{"compound": "GdVO4", "space_group": "P4/nbm, No. 125", "method": "r2SCAN", "slope of E_g versus pressure [meV/GPa]": -1.0, "calculated hydrostatic deformation potential of the gap (dE_g/dlnV) [eV]": 0.15, "calculated V(∂E_g^dir/∂V) [eV]": 0.08, "logarithmic volume derivative of the magnetic moment": 0.02, "bulk modulus of elasticity [GPa]": 147, "lab value": "GdVO4 (I41/amd): bulk modulus 114.6 GPa (powder, ultrasonic measurements)"}
{"compound": "SrZnOTe", "space_group": "P6_3mc, No. 186", "method": "r2SCAN", "slope of E_g versus pressure [meV/GPa]": 86.7, "calculated hydrostatic deformation potential of the gap (dE_g/dlnV) [eV]": -4.40, "calculated V(∂E_g^dir/∂V) [eV]": -4.40, "bulk modulus of elasticity [GPa]": 50.7}
{"compound": "GeSeS", "space_group": "Pmm2, No. 25", "method": "r2SCAN+rVV10", "slope of E_g versus pressure [meV/GPa]": -63.5, "calculated hydrostatic deformation potential of the gap (dE_g/dlnV) [eV]": 1.43, "calculated V(∂E_g^dir/∂V) [eV]": 1.43, "bulk modulus of elasticity [GPa]": 22.5}
{"compound": "BaZnCoF6", "space_group": "C2/c, No. 15", "method": "r2SCAN+U", "slope of E_g versus pressure [meV/GPa]": -9.5, "calculated hydrostatic deformation potential of the gap (dE_g/dlnV) [eV]": 0.62, "calculated V(∂E_g^dir/∂V) [eV]": 0.52, "logarithmic volume derivative of the magnetic moment": -0.01, "bulk modulus of elasticity [GPa]": 65.4}
{"compound": "Sr3PtGa10O20", "space_group": "C2/m", "method": "r2SCAN", "slope of E_g versus pressure [meV/GPa]": 33.2, "calculated hydrostatic deformation potential of the gap (dE_g/dlnV) [eV]": -3.45, "calculated V(∂E_g^dir/∂V) [eV]": -6.95, "bulk modulus of elasticity [GPa]": 104}
{"compound": "CuCrZrS4", "space_group": "P2/m, No. 10", "method": "r2SCAN", "slope of E_g versus pressure [meV/GPa]": -25.4, "calculated hydrostatic deformation potential of the gap (dE_g/dlnV) [eV]": 1.79, "calculated V(∂E_g^dir/∂V) [eV]": 1.79, "logarithmic volume derivative of the magnetic moment": 0.26, "bulk modulus of elasticity [GPa]": 70.4}
{"compound": "TaMo2O8", "space_group": "Cm, No. 8", "method": "r2SCAN+U", "slope of E_g versus pressure [meV/GPa]": -63.7, "calculated hydrostatic deformation potential of the gap (dE_g/dlnV) [eV]": 0.96, "calculated V(∂E_g^dir/∂V) [eV]": 0.91, "logarithmic volume derivative of the magnetic moment": 0.08, "bulk modulus of elasticity [GPa]": 15.0}
{"compound": "ScBr3", "space_group": "R-3, No. 148", "method": "r2SCAN+rVV10", "slope of E_g versus pressure [meV/GPa]": -191, "calculated hydrostatic deformation potential of the gap (dE_g/dlnV) [eV]": 2.95, "calculated V(∂E_g^dir/∂V) [eV]": 1.10, "bulk modulus of elasticity [GPa]": 15.4}
{"compound": "SnNS", "space_group": "P2_1/c, No. 14", "method": "r2SCAN+rVV10", "slope of E_g versus pressure [meV/GPa]": -57.0, "calculated hydrostatic deformation potential of the gap (dE_g/dlnV) [eV]": 0.69, "calculated V(∂E_g^dir/∂V) [eV]": 0.48, "bulk modulus of elasticity [GPa]": 12.2}
{"compound": "C5H8BrCuF2NO2", "space_group": "P2_1/m, No. 11", "method": "r2SCAN+rVV10", "slope of E_g versus pressure [meV/GPa]": 29.0, "calculated hydrostatic deformation potential of the gap (dE_g/dlnV) [eV]": -0.68, "calculated V(∂E_g^dir/∂V) [eV]": -0.78, "logarithmic volume derivative of the magnetic moment": -0.05, "bulk modulus of elasticity [GPa]": 23.5}
{"compound": "SrIrF6", "space_group": "Fm-3m, No. 225", "method": "r2SCAN", "slope of E_g versus pressure [meV/GPa]": -15.4, "calculated hydrostatic deformation potential of the gap (dE_g/dlnV) [eV]": 0.80, "calculated V(∂E_g^dir/∂V) [eV]": 0.80, "logarithmic volume derivative of the magnetic moment": 0.03, "bulk modulus of elasticity [GPa]": 52.3}
{"compound": "Cu4TiSe4", "space_group": "I-42m, No. 121", "method": "r2SCAN", "slope of E_g versus pressure [meV/GPa]": 0.0, "calculated hydrostatic deformation potential of the gap (dE_g/dlnV) [eV]": 0.00, "calculated V(∂E_g^dir/∂V) [eV]": -0.89, "bulk modulus of elasticity [GPa]": 69.1}
{"compound": "CsGaS3", "space_group": "P21/c", "method": "r2SCAN+rVV10", "slope of E_g versus pressure [meV/GPa]": 22.3, "calculated hydrostatic deformation potential of the gap (dE_g/dlnV) [eV]": -0.36, "calculated V(∂E_g^dir/∂V) [eV]": -0.76, "bulk modulus of elasticity [GPa]": 16.2}
{"compound": "Rb2KRhF6", "space_group": "Fm-3m, No. 225", "method": "r2SCAN", "slope of E_g versus pressure [meV/GPa]": 39.3, "calculated hydrostatic deformation potential of the gap (dE_g/dlnV) [eV]": -1.68, "calculated V(∂E_g^dir/∂V) [eV]": -1.68, "bulk modulus of elasticity [GPa]": 42.7}
{"compound": "DyCo(CN)6·4H2O", "space_group": "Cmcm, No. 63", "method": "r2SCAN+rVV10", "remark": "4f levels left out", "slope of E_g versus pressure [meV/GPa]": 57.2, "calculated hydrostatic deformation potential of the gap (dE_g/dlnV) [eV]": -2.48, "calculated V(∂E_g^dir/∂V) [eV]": -2.87, "bulk modulus of elasticity [GPa]": 43.4}
{"compound": "MgSbS2Cl", "space_group": "C2/m, No. 12", "method": "r2SCAN+rVV10", "slope of E_g versus pressure [meV/GPa]": 28.2, "calculated hydrostatic deformation potential of the gap (dE_g/dlnV) [eV]": -1.05, "calculated V(∂E_g^dir/∂V) [eV]": -1.52, "bulk modulus of elasticity [GPa]": 37.3}